La3Rh2Si3 [Cmcm]
functional: r2SCAN
energy above hull: 93 meV/atom
cohesive energy: 5.48 eV/atom
states at Fermi level: 0.64 per eV per atom
unenhanced Sommerfeld coefficient: 12.16 mJ/(mol K²)
density: 6.55 g/cm³

HfTaC [Pnma]
functional: r2SCAN, harmonic
ratio of the lowest phonon gap's upper edge to its lower (1 if there is no gap) by r2SCAN: 2.63
zero-point energy by r2SCAN: 55.3 meV per atom
vibrational entropy at 298 K by r2SCAN: 77.7 J/(mol K)

SnSi11 [Pmm2]
functional: PET-OMAD-S (machine-learned potential)
lowest optical phonon at the zone centre (negative if imaginary): 61.54 cm⁻¹
mean linear thermal expansion coefficient at 300 K: 1.617 10⁻⁶/K
mean Grüneisen parameter at 300 K: 0.245
heat capacity at constant pressure at 300 K: 246.6 J/(mol K)
entropy at 298.15 K: 273.2 J/(mol K)

Sc2CrPd9 [P4/mmm]
functional: r2SCAN
energy above hull: 9 meV/atom
cohesive energy: 4.66 eV/atom
states at Fermi level: 0.78 per eV per atom
unenhanced Sommerfeld coefficient: 22.0 mJ/(mol K²)
density: 9.88 g/cm³

orthorhombic perovskite ScAlO3
functional: harmonic phonons in HSE06 (as a correction to r2SCAN's)
vibrational entropy at 298 K by HSE06: 66.5 J/(mol K)
harmonic heat capacity at 298 K by HSE06: 86.5 J/(mol K)
ratio of the lowest phonon gap's upper edge to its lower (1 if there is no gap) by HSE06: 1
highest phonon at Γ without the LO shift by HSE06: 732 cm⁻¹
most imaginary phonon (negative, or 0 if there is none) by HSE06: 0 cm⁻¹
lowest optical phonon at Γ (negative if imaginary) by HSE06: 147 cm⁻¹

TaNi4 [I4/m]
functional: r2SCAN
energy above hull: 55 meV/atom
cohesive energy: 5.53 eV/atom
states at Fermi level: 1.18 per eV per atom
unenhanced Sommerfeld coefficient: 13.95 mJ/(mol K²)
density: 11.77 g/cm³
formation energy with spin-orbit coupling: -0.223 eV/atom

TaMnNi [Imma]
functional: r2SCAN
energy above hull: 66 meV/atom
cohesive energy: 5.46 eV/atom
states at Fermi level: 1.03 per eV per atom
unenhanced Sommerfeld coefficient: 7.26 mJ/(mol K²)
density: 12.14 g/cm³
formation energy with spin-orbit coupling: -0.180 eV/atom

YScCo2Al [Imm2]
functional: r2SCAN
energy above hull: 60 meV/atom
cohesive energy: 4.54 eV/atom
states at Fermi level: 0.77 per eV per atom
unenhanced Sommerfeld coefficient: 9.15 mJ/(mol K²)
density: 5.32 g/cm³

K2H7P3O9 [P-1]
functional: r2SCAN
isochoric heat capacity (50 K): 86 J/(mol K)
isochoric heat capacity (100 K): 153 J/(mol K)
isochoric heat capacity (200 K): 223 J/(mol K)
isochoric heat capacity (298 K): 273 J/(mol K)
isochoric heat capacity (600 K): 384 J/(mol K)
isochoric heat capacity (1000 K): 449 J/(mol K)

K3GaS3 [P2_1/c]
functional: r2SCAN+rVV10
vibrational entropy (50 K): 36.4 J/(mol K)
vibrational entropy (100 K): 98.0 J/(mol K)
vibrational entropy (200 K): 191.8 J/(mol K)
vibrational entropy (298 K): 255.5 J/(mol K)
vibrational entropy (600 K): 373.1 J/(mol K)
vibrational entropy (1000 K): 461.3 J/(mol K)

Pd6CuNiZn4 [I4/mmm]
functional: PBEsol+DMFT
electronic heat capacity coefficient γ: 22.50 mJ/(mol K²)

MgPd2Pt4 [C2/m]
functional: r2SCAN
energy above hull: 58 meV/atom
cohesive energy: 4.99 eV/atom
states at Fermi level: 1.10 per eV per atom
unenhanced Sommerfeld coefficient: 18.20 mJ/(mol K²)
density: 15.88 g/cm³
formation energy with spin-orbit coupling: -0.317 eV/atom

UAl2 [Fd-3m]
functional: r2SCAN
energy above hull: 0.0 meV/atom
cohesive energy: 4.49 eV/atom
states at Fermi level: 0.87 per eV per atom
unenhanced Sommerfeld coefficient: 6.12 mJ/(mol K²)
density: 8.20 g/cm³
formation energy with spin-orbit coupling: -0.273 eV/atom
measured: Sommerfeld coefficient = 141.9 mJ/(mol K²) (specific heat), density = 8.14 g/cm³ (theoretical density), formation enthalpy = -93.29 kJ/mol (powder, 293 K, acid solution calorimetry)

Pt5GeSb [P4/mmm]
functional: r2SCAN
energy above hull: 108 meV/atom
cohesive energy: 5.20 eV/atom
states at Fermi level: 0.58 per eV per atom
unenhanced Sommerfeld coefficient: 9.52 mJ/(mol K²)
density: 16.38 g/cm³
formation energy with spin-orbit coupling: -0.181 eV/atom

AuGeAs [C2]
functional: r2SCAN
isochoric heat capacity (50 K): 24.3 J/(mol K)
isochoric heat capacity (100 K): 48.0 J/(mol K)
isochoric heat capacity (200 K): 65.7 J/(mol K)
isochoric heat capacity (298 K): 70.5 J/(mol K)
isochoric heat capacity (600 K): 73.8 J/(mol K)
isochoric heat capacity (1000 K): 74.4 J/(mol K)

Pd8Al2Se [C2/m]
functional: r2SCAN
energy above hull: 28 meV/atom
cohesive energy: 4.39 eV/atom
states at Fermi level: 0.39 per eV per atom
unenhanced Sommerfeld coefficient: 10.1 mJ/(mol K²)
density: 9.76 g/cm³

BaAg3Si2 [C2/m]
functional: r2SCAN
energy above hull: 92 meV/atom
cohesive energy: 3.50 eV/atom
states at Fermi level: 0.48 per eV per atom
unenhanced Sommerfeld coefficient: 6.84 mJ/(mol K²)
density: 6.66 g/cm³

Sr2ZnN2 [I4/mmm]
functional: first-order quasi-harmonic phonons in HSE06 (with r2SCAN's k-mesh correction)
mean linear thermal expansion at 300 K by HSE06: 12.1 10⁻⁶/K
mean linear thermal expansion from 300 to 1000 K by HSE06: 13.1 10⁻⁶/K
mean Grüneisen parameter at 300 K by HSE06: 1.33
thermal pressure coefficient at 300 K by HSE06: 2.49 MPa/K
Reuss bulk modulus at 300 K by HSE06: 66.3 GPa
heat capacity at constant pressure at 300 K by HSE06: 109.5 J/(mol K)

a-Fe0.77Nb0.1B0.13
functional: r2SCAN
remark: a learned potential made the glass
vibrational entropy at 300 K: 3.30 k_B per atom
zero-point energy: 43.3 meV/atom

MnTi2F9 [C2/m]
functional: r2SCAN+U
energy above hull: 30 meV/atom
states at Fermi level: 0.16 per eV per atom
unenhanced Sommerfeld coefficient: 4.4 mJ/(mol K²)
density: 2.87 g/cm³

SnO2 [Fddd]
functional: PET-OMAD-S (machine-learned potential)
mean linear thermal expansion coefficient at 300 K: 3.622 10⁻⁶/K
mean Grüneisen parameter at 300 K: 0.706
heat capacity at constant pressure at 300 K: 57.15 J/(mol K)
entropy at 298.15 K: 59.13 J/(mol K)
measured: SnO2 (P42/mnm): standard entropy = 49.04 J/(mol K) (298.15 K); SnO2 (cassiterite, P42/mnm): heat capacity = 52.6 J/(mol K) (298.15 K); SnO2 (rutile, P42/mnm): Grüneisen parameter = 0.892 (298 K, thermodynamic, from measured expansion, bulk modulus and heat capacity); SnO2 (tetragonal, P42/mnm): linear thermal expansion coefficient = 4.19 10⁻⁶/K (298 to 1273 K)

Co2Al3 [I4/mmm], pressurized to 3 GPa
functional: PBEsol+DMFT
electronic heat capacity coefficient γ: 18.515 mJ/(mol K²)

SrNiCuGe [R3m]
functional: r2SCAN
energy above hull: 63 meV/atom
cohesive energy: 3.91 eV/atom
states at Fermi level: 0.46 per eV per atom
unenhanced Sommerfeld coefficient: 4.36 mJ/(mol K²)
density: 5.96 g/cm³

SbSe2 [P-3m1]
functional: a learned potential, harmonic, at constant volume, without any electrons' part, on a structure that the potential relaxed and DFT didn't
harmonic heat capacity at 298 K by a learned potential: 72.6 J/(mol K)